HSE predicts that rhombohedral Cd5Hg2Te7 (space group R3m, rhombohedral) has a calculated direct gap Eg,dir of 0.838 eV. DD-RSH-CAM gives C4H10N2S4 (space group P21/c) (+3% shear strain between [010] and [001]) a calculated direct gap Eg,dir of 2.814 eV. HSE gives monoclinic Y4N2S2Se (space group C2/m, monoclinic) a calculated direct gap Eg,dir of 2.357 eV. DSH predicts that monoclinic KH2I (space group P21/m, monoclinic) has a calculated direct gap Eg,dir of 7.569 eV. evGW@r2SCAN predicts that cubic MgS2 (space group Pa-3, cubic) (+2% biaxial (001) strain at constant perpendicular cell length) has a calculated direct gap Eg,dir of 4.883 eV. HSE gives Cs2SeI4 (space group I4/mmm) (+1.5% biaxial strain in the (001) plane) a calculated direct gap Eg,dir of 2.421 eV. AM05 predicts that Ca2B2SiO7 (space group P-421m) (-2% uniaxial strain along [100]) has a calculated direct gap Eg,dir of 6.122 eV. HSE12 gives Ga3P2Sb (space group Cm) a calculated direct gap Eg,dir of 0.889 eV. When Ga3P2Sb (alloy, F-43m) is measured, the band gap is 1.7 eV (film, spectroscopic ellipsometry). r2SCANh predicts that C3H5AuClN (space group P21/m) (at 0.5 GPa) has a calculated direct gap Eg,dir of 4.541 eV. HSE12 gives trigonal SrGe2Te3 (space group P-3m1, trigonal) a calculated direct gap Eg,dir of 1.746 eV, a hole effective mass mh* harmonically averaged over directions of 0.499 mₑ, a shear modulus (VRH average) of 32.69 GPa, an E_VRH of 79.27 GPa, a C11 of 85.04 GPa and a C12 of 16.60 GPa. DD-PBE0 gives tetragonal CuScS2 (space group I-42d, tetragonal) (+3.38% [001]/[110] shear strain) a calculated direct gap Eg,dir of 2.281 eV. As measured, unstrained CuScS2 (P3m1) has a smallest direct gap of 2.3 eV (optical absorption). SCAN+rVV10 gives the (001) surface of Sr4CaO5 (space group I4/m) (7.6 Å film) a calculated direct gap Eg,dir of 2.836 eV. HSE gives cubic Cs2AgBiBr6 (+1.5% biaxial (001) strain at constant perpendicular cell length) a calculated direct gap Eg,dir of 3.255 eV, a strain energy per atom of 2.146 meV atom⁻¹ and an average in-plane stress (tensile positive) of 0.619 GPa. Experimentally, Cs2AgBiBr6 (Fm-3m) has a smallest direct gap of 2.5 eV (film, optical absorption). HSE06+D3 predicts that hexagonal PF3 (space group P63mc, hexagonal) (pressurized to 4 GPa) has a calculated direct gap Eg,dir of 7.613 eV. LDA+U predicts that monoclinic MgGeO3 (space group C2/m, monoclinic) has a calculated direct gap Eg,dir of 2.851 eV. In the lab, MgGeO3 (Pbca) shows an optical gap of 5.68 eV (polycrystal, 295 K, diffuse reflectance). r²SCAN gives monoclinic CaGe4O9 (space group C2, monoclinic) (under biaxial strain of +0.5% in the (010) plane) a calculated direct gap Eg,dir of 3.879 eV.